Computed values

When La2MnO2Se2 in Cmc21, orthorhombic is calculated with DFT-r2SCAN, the atomic volume is 20.8 Å³ per atom. We ran r2SCAN+rVV10 on KNa2IrCl6 in R3 and found that its atomic volume is 24.9 Å³ per atom. We ran DFT-r2SCAN on Ru2NiAl2 in I4mm, tetragonal and found that its atomic volume is 12.8 Å³ per atom. We ran DFT-r2SCAN on ZrGeF6 in Fm-3m, cubic and found that its atomic volume is 19.2 Å³ per atom. In experiments on MoN (P63mc), the volume is 10.01 Å³/atom (diffraction). We ran DFT-HSE06 on delta-molybdenum mononitride in P63mc, hexagonal and found that its atomic volume is 9.8 Å³ per atom. When La2NiN2 in I4/mmm, tetragonal is calculated with DFT (LDA), the atomic volume is 16.3 Å³ per atom. We ran DFT-r2SCAN on TaCo2Ni in R-3m and found that its atomic volume is 11.8 Å³ per atom. When Sn3N4 in Pnma is calculated with DFT-PBEsol, the atomic volume is 12.7 Å³ per atom. We ran HSE06+D3(BJ) on HfZrSnS6 in Cm, monoclinic ((001)-plane biaxial strain: +1%) and found that its atomic volume is 21.9 Å³ per atom. Experiment gives C28H26N4S4 (P-1) at ambient pressure a volume of 10.55 Å³/atom (133 K, diffraction). We ran HSE06+D3(BJ) on C28H26N4S4 in P-1, triclinic (under 4.5 GPa pressure) (remark: doubtful: the cell isn't fully relaxed) and found that its atomic volume is 8.3 Å³ per atom. When Li2ZrSe2S in Immm, orthorhombic is calculated with DFT-r2SCAN, the atomic volume is 19.7 Å³ per atom. We ran DFT-r2SCAN on YMnC2 in Amm2, orthorhombic and found that its atomic volume is 12.8 Å³ per atom. We ran DFT-r2SCAN on SnGeC in P-3m1, trigonal and found that its atomic volume is 18.1 Å³ per atom. We ran HSEsol on Pb7ZnSn24Te32 in R3m, rhombohedral and found that its atomic volume is 31.7 Å³ per atom. When Ba2CoNbO6 in I4/mmm, tetragonal is calculated with r2SCAN+U, the atomic volume is 13.3 Å³ per atom. We ran DFT-r2SCAN on Ta3Nb in Cmcm, orthorhombic and found that its atomic volume is 18.1 Å³ per atom. We ran PET-MAD-S 1.6 (machine-learned potential) on LaSc2InN4 in P4/mmm and found that its atomic volume is 13.7 Å³ per atom. When MgLiTe2 in Amm2, orthorhombic is calculated with DFT-HSE06, the atomic volume is 28.0 Å³ per atom. When Cu2CdSnSTe3 in Cm, monoclinic (under 2 GPa pressure) is calculated with DFT-r2SCAN, the atomic volume is 26.8 Å³ per atom. We ran DFT-r2SCAN on CaAuAs in P-6m2, hexagonal (+4.5% [1-100] uniaxial strain) and found that its atomic volume is 23.1 Å³ per atom. When ScInO3 in P63/mmc, hexagonal is calculated with DFT-HSE06, the atomic volume is 12.9 Å³ per atom. When VMnRh2 in P4/mmm, tetragonal is calculated with DFT-r2SCAN, the atomic volume is 13.6 Å³ per atom. We ran DFT-r2SCAN on EuCr2As2 in I4/mmm, tetragonal and found that its atomic volume is 20.0 Å³ per atom. Experiment gives unstrained InSb (F-43m) a volume of 34.12 Å³/atom (diffraction). When zinc-blende InSb in F-43m (+2.4% uniaxial strain along [110]) is calculated with DFT-PBEsol, the atomic volume is 34.6 Å³ per atom. Experiment gives unstrained Cs2PoI6 (Fm-3m) a volume of 45.52 Å³/atom (diffraction). When Cs2PoI6 in Fm-3m, cubic ((110)-plane biaxial strain: +4.5%) is calculated with optB88-vdW, the atomic volume is 50.9 Å³ per atom. When Ta2Nb3Mn in R-3m, rhombohedral is calculated with DFT-HSE06, the atomic volume is 17.1 Å³ per atom. When FePd3Pt4 in C2/m, monoclinic is calculated with DFT-r2SCAN, the atomic volume is 14.9 Å³ per atom. In the lab, TbP (Fm-3m) shows a volume of 23.00 Å³/atom (diffraction). We ran DFT-r2SCAN on TbP in Fm-3m and found that its atomic volume is 23.1 Å³ per atom. We ran DFT-PBEsol on ZrCu4ZnAl2 in P4/mmm, tetragonal and found that its atomic volume is 13.8 Å³ per atom. We ran r2SCAN+rVV10 on Ag2HgSnSe2S2 in C2 and found that its atomic volume is 25.7 Å³ per atom. In the lab, Bi2Mo3O12 (P21/c) shows a volume of 14.13 Å³/atom (296 K, diffraction). When alpha-dibismuth trimolybdenum dodecaoxide is calculated with DFT-r2SCAN, the atomic volume is 14.1 Å³ per atom. Experimentally, HgF (I4/mmm) at ambient pressure has a volume of 18.25 Å³/atom (diffraction). We ran rVV10 on mercurous fluoride (HgF) in I4/mmm, tetragonal (under 8 GPa pressure) and found that its atomic volume is 16.6 Å³ per atom.